Calculated properties

We ran DFT-PBEsol on C15 Pd₂Ca and found that its unit-cell edge length a is 7.607 Å, its theoretical density is 7.632 g/cm³ and its ⟨dNN⟩ is 2.844 Å. As measured, it has a = 7.665 Å (powder).
When the (001) face of NiPd₃ [C2/c] (6.6 Å film) is calculated with MACE-MPA-0 (machine-learned potential), the specific surface energy is 1.41 J m-2.